DFT results

Compound & Space group & System & experiment & Theory & Remark & Result \\
\hline
NiCu & Pm-3m & - & - & rSCAN & - & net magnetization 0.13 μB per atom \\
SrNi2V2O8 & I41cd & - & - & r2SCAN+U & - & mean atoms-in-molecules (AIM) charge on Sr 1.69 e; mean atoms-in-molecules (AIM) charge on Ni 1.39 e; mean atoms-in-molecules (AIM) charge on V 2.26 e; mean atoms-in-molecules (AIM) charge on O -1.13 e \\
Ba2CaF6 & Immm & Li on Ca's site & - & r2SCAN with HSE06 band edges & further charges may be stable & luminescence band width at room temperature for capture of an electron by the defect with charge 0 1.01 eV \\
Ba2HI2F & P-4m2 & at 600 K & - & r2SCAN+rVV10 & - & wavenumber below which modes carry 50% of the heat in a polycrystal with 100 nm grains 50 1/cm; wavenumber below which modes carry 90% of the heat in a polycrystal with 100 nm grains 86 1/cm \\
theta-Al2O3 & C2/m & F on O's site & - & PBE0 & - & (+/−) charge transition level above the VBM 6.48 eV \\
HgO & P3221 & at 300 K & - & r2SCAN+rVV10 & - & median heat-carrier MFP 6.0 nm; median velocity of the phonons responsible for heat conduction 1.1 km s⁻¹; median heat-carrier lifetime 5.9 ps \\
KLaSiSe2S2 & P21 & - & - & SCAN+rVV10 & - & hole effective mass mh* harmonically averaged over directions 1.394 mₑ \\
WC-type ZrS & P-6m2 & - & - & r2SCAN & - & lowest optical phonon frequency at Γ (imaginary shown as negative) 304.9 1/cm \\
C11H5N3O4 & P-1 & - & volume 11.46 Å³/atom (295 K, diffraction) & r2SCAN+rVV10 & - & volume 10.7 A^3/atom \\
Sc4SnC2S & P-6m2 & - & - & r2SCAN & - & stiffness matrix element C11 230 GPa; stiffness matrix element C12 65.6 GPa; stiffness matrix element C13 48.7 GPa; stiffness matrix element C33 230 GPa; stiffness matrix element C44 71.4 GPa \\
Ba3Ga2HfO8 & P-3m1 & hole-type charge carriers & - & HSE06 with spin–orbit coupling & - & maximum PF/τ at room temperature 9.4 ×10¹⁰ W/(m K² s); maximum PF/τ at 600 K 10 ×10¹⁰ W/(m K² s); maximum PF/τ at 900 K 11 ×10¹⁰ W/(m K² s) \\
R-3m KErS2(0001) on Fm-3m BaS(100) & - & - & - & r2SCAN+rVV10 with HSE06 band edges & 4f levels left out & valence band offset ΔEv (positive if lower in the substrate) 2.26 eV; conduction band offset ΔEc (positive if lower in the substrate) 2.39 eV \\
Cs2Te3 & Cmc21 & - & - & r2SCAN+rVV10 & - & mean Cs Bader volume 40.9 Å3; mean Te Bader volume 47.1 Å3 \\
Zn2VO3(PO4) & Cm & (010)-oriented surface, Zn-terminated, with O beneath & - & r2SCAN & - & offset of occupied surface levels above the VB edge 0.22 eV; mean tensile surface stress (τ11 + τ22)/2 0.2 N/m \\
K2SnP2O7 & P21/c & - & - & r2SCAN & - & compression modulus 32 GPa \\
interface between YPb2 and AlN(0001) & - & - & - & r2SCAN with HSE06 band edges & this method failed its lab check & n-type barrier height 2.40 eV; p-type barrier height 3.21 eV \\